Simulation summary

| formula | space group | system | functional | remark | result | experimental value |
|---|---|---|---|---|---|---|
| K2BrCl5 | P-1 | - | r2SCAN+rVV10 | - | calculated energy gap 2.1 eV | - |
| defect chalcopyrite CdIn2Te4 | I-4 | - | PBE | - | atomic volume 37 A^3/atom | volume = 34.10 Å³/atom (diffraction) |
| Lu₃AgAu₂Al₃ | P6̄2m | - | r²SCAN | - | net spin moment 0.0 μ_B/atom | - |
| B11 TiAg | P4/nmm | -1.5% biaxial strain in the (001) plane | r²SCAN | - | DOS within ~0.2 eV of EF 0.480 states/eV per atom; direction-averaged ωp 4.519 eV; Drude plasma frequency for light polarized in the basal plane 4.880 eV; intraband plasma frequency ωp (E ∥ c) 3.693 eV; (ρλ)_avg over directions 16.56 10⁻¹⁶ Ω m²; ρ0λ within the basal plane 16.24 10⁻¹⁶ Ω m² | - |
| ScTi₂O₃ | P6̄2m | - | r2SCAN+rVV10 | - | net spin moment 0.0 μ_B/atom | - |
| ordered Mg₀.₅Zn₀.₅O | P4/mmm | -1.2% biaxial strain in the (001) plane | MS2 | - | atomic volume 9 A^3/atom | - |
| TlSb₂ | Imma | - | r²SCAN | - | atomic volume 32 A^3/atom | - |
| Cd₂ZnSeTe₂ | I4̄m2 | - | r²SCAN | - | atomic volume 31 A^3/atom | - |
| HgTaVO₆ | Cm | - | r2SCAN+D4 | - | calculated energy gap 1.8 eV | - |
| ordered CsAl₀.₅Ga₀.₅S₂ | C2 | +1.2% biaxial strain in the (001) plane | r²SCAN | doubtful | hole effective mass (harmonic mean over directions) 2.636 m0 | - |
| Pt/Pd(111) under −1% strain | - | - | RPBE with the computational hydrogen electrode | - | oxygen reduction overpotential 0.501 V | - |
| CuIn₅Se₈ | P4̄2m | - | r2SCAN+rVV10 | - | atomic volume 27 A^3/atom | - |